Compound  Symmetry  Case  Functional  Remark  top zone-centre optical mode [cm^-1]  measured
SrPdH2  R-3m  on the lattice of BaPdH2  DFT-PBEsol  without LO-TO splitting  1794  -
2H-Ag  -  +1% biaxial strain in the (11-20) plane  GFN1-xTB (tight binding)  without LO-TO splitting  152  -
KCaBiI6  P312  +1.6% biaxial strain in the (0001) plane, other dimensions held  DFT-PBEsol  without LO-TO splitting  174  -
AlInSi2S6  Cm  -1.2% uniaxial strain along [100]  r2SCAN+D3(BJ)  without LO-TO splitting  591  -
GaPOS3  P1  -  SevenNet-0 (machine-learned potential)  without LO-TO splitting  875  -
Ta2WO8  Cm  on the lattice of V2WO8  DFT-r2SCAN  without LO-TO splitting  1132  -
InTe  C2/m  -  rVV10  without LO-TO splitting  189  -
cubic CuIr2S4  -  -  DFT-r2SCAN  without LO-TO splitting  406  highest zone-centre phonon = 403 cm⁻¹ (cubic spinel (metallic), single crystal, 300 K, micro-Raman)
La2Pd2O5  P42/m  -  DFT-r2SCAN  without LO-TO splitting  563  -
hexagonal Pd2Ge  -  -  DFT-r2SCAN  without LO-TO splitting  237  -
Zn4Cu4As3P  I4mm  -  DFT-r2SCAN  without LO-TO splitting  313  -
Li5HF4  R-3m  -  PET-MAD-S 1.6+D3(BJ) (machine-learned potential)  without LO-TO splitting  1112  -